DFT (PBEsol) gives MoP (space group #187) an αV/3 (300 K) of 5.170 ppm/°C, an α⊥c(300 K) of 5.321 ppm/°C, a linear thermal expansivity along c at 300 K of 4.867 ppm/°C, a Grüneisen coefficient at a temperature of 300 K of 1.454, an isobaric heat capacity at 300 K of 42.72 J/(mol K) and an entropy at 298.15 K of 40.98 J/(mol K).
DFT (r2SCAN) gives chalcopyrite CuGaSe2 (space group I-42d) a frequency of the lowest Γ-point optical mode (negative values denote imaginary frequencies) of 63.17 cm-1, an αV/3 (300 K) of 8.975 ppm/°C, a Grüneisen coefficient at a temperature of 300 K of 1.050, an isobaric heat capacity at 300 K of 95.28 J/(mol K) and an entropy at 298.15 K of 144.40 J/(mol K). Experiment gives CuGaSe2 (I-42d) a linear thermal expansion coefficient of 5.2 10⁻⁶/K (along c, 295 K).
PBEsol+DMFT gives Ti₃Sn (space group #223) a γ of 21.004 mJ/(mol K²).
DFT (r2SCAN) predicts that LaMg₅Sn₂ (space group #71) has a formation energy relative to the convex hull of 77 meV per atom, an energy of cohesion of 2.68 eV atom⁻¹, a DOS at the Fermi level of 0.38 per eV per atom, a γ_bare of 7.12 mJ/(mol K²), a density ρ of 4.01 g/cm^3 and a formation energy E_f calculated with spin–orbit coupling (SOC) of -0.304 eV atom⁻¹.
r2SCAN+rVV10 gives amorphous Sb10Se90 (remark: a learned potential made the glass) a vibrational contribution to the entropy at 300 K of 5.45 k_B per atom and a vibrational zero-point energy of 23.3 meV per atom.
PBEsol+DMFT predicts that Ba₂NiGe (space group #8) has a γ of 6.680 mJ/(mol K²).
DFT (r2SCAN) gives SrMgPt2Si2 (space group P-3m1) a formation energy relative to the convex hull of 33 meV per atom, an energy of cohesion of 4.94 eV atom⁻¹, a DOS at the Fermi level of 0.35 per eV per atom, a γ_bare of 4.92 mJ/(mol K²), a density ρ of 8.04 g/cm^3 and a formation energy E_f calculated with spin–orbit coupling (SOC) of -0.887 eV atom⁻¹.
DFT (r2SCAN) predicts that MnNi4Zn (space group C2/m) has a formation energy relative to the convex hull of 101 meV per atom, an energy of cohesion of 4.00 eV atom⁻¹, a DOS at the Fermi level of 0.71 per eV per atom, a γ_bare of 10.08 mJ/(mol K²) and a density ρ of 8.65 g/cm^3.
r2SCAN, quasi-harmonic to first order, at constant pressure, with the electrons' part, if any predicts that LaB6 (space group Pm-3m) has a constant-pressure heat capacity Cp at 300 K computed with the r2SCAN functional of 96.6 J/(mol K). When it is measured, the heat capacity is 96.9 J/(mol K) (298.15 K).
r2SCAN+U predicts that NiScF₅ (space group #15) has a S_vib at 50 K of 9.8 J/(mol K), a S_vib at 100 K of 42.0 J/(mol K), a S_vib at 200 K of 108.5 J/(mol K), a S_vib at 298 K of 162.4 J/(mol K), a S_vib at 600 K of 273.0 J/(mol K) and a S_vib at 1000 K of 359.1 J/(mol K).
DFT (r2SCAN) gives La₂FeAl₄Ge₂ (space group #139) a formation energy relative to the convex hull of 65 meV per atom, an energy of cohesion of 4.40 eV atom⁻¹, a DOS at the Fermi level of 0.28 per eV per atom, a γ_bare of 6.03 mJ/(mol K²) and a density ρ of 5.29 g/cm^3.
DFT (r2SCAN) predicts that Ti2W (space group P21/m) has a formation energy relative to the convex hull of 77 meV per atom, an energy of cohesion of 5.74 eV atom⁻¹, a DOS at the Fermi level of 1.19 per eV per atom, a γ_bare of 8.43 mJ/(mol K²), a density ρ of 9.38 g/cm^3 and a formation energy E_f calculated with spin–orbit coupling (SOC) of 0.050 eV atom⁻¹.